Q: What does EAM (force field) give for CuPd2Pt (space group Cmmm) (remark: without LO-TO splitting)?
A: The top zone-centre optical mode is 235 cm⁻¹.

Q: What does Stillinger-Weber (force field) give for ZnHgCd2Se4 (space group Cm) (remark: without LO-TO splitting)?
A: The top zone-centre optical mode is 304 cm⁻¹.

As measured, HgCl (I4/mmm) has a highest zone-centre phonon of 275 cm⁻¹ (Raman scattering).
Task: estimate the r²SCAN+rVV10, harmonic result for calomel (HgCl) (remark: without LO-TO splitting).
Answer: top zone-centre optical mode 266 cm⁻¹

Task: estimate the DFT (r2SCAN) result for ZrCu2TeSeS (space group C2/m) (remark: without LO-TO splitting).
Answer: top zone-centre optical mode 318 cm⁻¹

Task: estimate the DFT (r2SCAN) result for La2Ge2Se (space group R-3m) (+2.25% shear strain between [0001] and [11-20]) (remark: without LO-TO splitting).
Answer: top zone-centre optical mode 173 cm⁻¹

Experiment gives InN (F-43m) a highest zone-centre phonon of 457 cm⁻¹ (film, Raman scattering).
Task: estimate the vdW-DF3-opt1 result for wurtzite InN (space group P63mc) (+3% shear strain between [1-100] and [0001]) (remark: without LO-TO splitting).
Answer: top zone-centre optical mode 560 cm⁻¹

Q: What does DFT (r2SCAN) give for Ba3Zr2O7 (space group I4/mmm) (remark: without LO-TO splitting)?
A: The top zone-centre optical mode is 660 cm⁻¹.

Task: estimate the DFT (r2SCAN) result for TiAl2O5 (space group Cmc2_1) (remark: without LO-TO splitting).
Answer: top zone-centre optical mode 847 cm⁻¹

Q: What does hybrid DFT (HSE06) give for Hf4O (space group Pm-3m) (remark: without LO-TO splitting)?
A: The top zone-centre optical mode is 433 cm⁻¹.

Task: estimate the PET-OMat-S (machine-learned potential) result for Co3RhMn4 (space group I4/mmm) (remark: without LO-TO splitting).
Answer: top zone-centre optical mode 297 cm⁻¹

Q: What does PET-OMat-S+D3(BJ) (machine-learned potential) give for C8H10N2O3 (space group Cc) (remark: doubtful: it relaxed to a cell whose proportions differ from the given one's by over 8%; without LO-TO splitting)?
A: The top zone-centre optical mode is 3224 cm⁻¹.

Task: estimate the HSE06+D3(BJ) result for 2Ha-TaSe2 (+0.8% uniaxial strain along [1-100]) (remark: without LO-TO splitting).
Answer: top zone-centre optical mode 284 cm⁻¹